Simulation summary

formula	symmetry	system	functional	remark	net spin moment [μB/atom]	expt.
tetragonal SrLa2Cu2O7	#107	-	r2SCAN meta-GGA	-	0.00	-
Na2ZnSiO4	Pc	-	r2SCAN meta-GGA	-	0.00	-
orthorhombic Zr3RhO	#63	-	r2SCAN meta-GGA	-	0.00	-
Zr3Zn3O	Fd-3m	-	DFT (PBEsol)	-	0.00	-
HfSn7O8(SO4)8	P-1	-	r2SCANh	-	0.00	-
tetragonal YIrSi	#129	-	r2SCAN meta-GGA	-	0.07	-
orthorhombic CaMg14VO16	#47	-	r2SCAN+U	-	0.00	-
orthorhombic Ba2AgO3	#71	-	HSE06 hybrid DFT	-	0.00	-
orthorhombic Li2TlPuCl8	#65	-	r2SCAN+rVV10	-	0.42	-
langbeinite-type Tl2Mn2(SO4)3	-	-	r2SCAN+U	the magnetic order is undecided	0.00	-
CoNiAgIr	Pmm2	-	MS-PBEl	-	0.85	-
trigonal Cr4ZrSe8	#164	AFM, alternating (10-10) planes	r2SCAN meta-GGA	-	0.00	-
Ni2Fe	P2/m	-	r2SCAN meta-GGA	-	1.42	Ni2Fe (alloy, Fm-3m): saturation moment per atom = 1.444 μB (2 K, SQUID)
hexagonal Nb2CdC	#194	-	r2SCAN meta-GGA	-	0.00	-
Ni2PtPd	P4/mmm	-	r2SCAN+SOC	-	0.60	-
orthorhombic Cu2RhF6	#58	-	r2SCAN+U	-	0.11	-
stannite Cu2ZnSiS4	#121	-	r2SCANh	-	0.00	-
trigonal Rb3SrCr2Cl9	#164	-	r2SCAN+U+rVV10	-	0.53	-
rhombohedral AsP	#160	-	optB86b-vdW	-	0.00	-
orthorhombic NiSeO4	#63	-	r2SCAN+U	-	0.00	-
monoclinic CdAlGeAs3	#7	-	r2SCAN+rVV10	-	0.00	-
tetragonal Cs2RuCl2Br4	#139	-	DFT (PBEsol)	-	0.22	-
monoclinic Fe3V(PO4)4	#6	-	r2SCAN+U	-	0.00	-
monoclinic AgFe(SeO4)2	#12	-	r2SCAN+U	-	0.00	-